Reported measurements

| formula | cell volume V [Å³], experimental |
|---|---|
| CaMg2N2 (P-3m1, 5 atoms per cell) | 66 |
| Mg2Si (anti-fluorite, Fm-3m, Z = 4, 298 K) | 256 |
| H5C5INCl (P-1, 26 atoms per cell, 295 K, diffraction) | 384 |
| VH8C4O8 (Aea2, 84 atoms per cell, 293 K, diffraction) | 834 |
| BaCu4S3 (Pnma, Z = 4, diffraction) | 577 |
| PtO (PtS type, P42/mmc, Z = 2) | 50 |
| Na2CuH6C2O9 (P21/c, Z = 4, 293 K, diffraction) | 814 |
| CsHgCl3 (perovskite, Pm-3m, 5 atoms per cell) | 161 |
| Na3LiY3P3CO15F2 (P-42m, Z = 4, diffraction) | 1390 |
| CdCo3N (Pm-3m, Z = 1, powder XRD) | 57 |
| Pr7O12 (R-3, hexagonal axes, 57 atoms per cell, diffraction) | 879 |
| K2FeH12S2O14 (P21/c, 62 atoms per cell, 295 K, diffraction) | 663 |
| TbNiB4 (I4/mmm, Z = 8, 298 K) | 487 |
| Ag2PbO2 (C2/c, Z = 4, diffraction) | 346 |
| AgSbO3 (cubic, Fd-3m, Z = 16) | 1070 |
| Ti2AlC (P63/mmc, Z = 2, X-ray diffraction refinement) | 111 |
| Sr (BCC, Im-3m, 2 atoms per cell, above 557 C) | 113 |
| LuN (Fm-3m, 8 atoms per cell, diffraction) | 108 |
| Na3Li3Fe2F12 (Ia-3d, 160 atoms per cell, diffraction) | 1900 |
| YPd2P2 (ThCr2Si2-type tetragonal, I4/mmm, Z = 2, 300 K, powder XRD) | 161 |
| CaGaGeH (P3m1, 4 atoms per cell, diffraction) | 72 |
| Mn7SiO12 (I41/acd, Z = 8, diffraction) | 1630 |
| BaLiH3 (cubic inverse perovskite, Pm-3m, Z = 1, powder, diffraction) | 65 |
| Cr (bcc, Im-3m, 2 atoms per cell, 300 K) | 24 |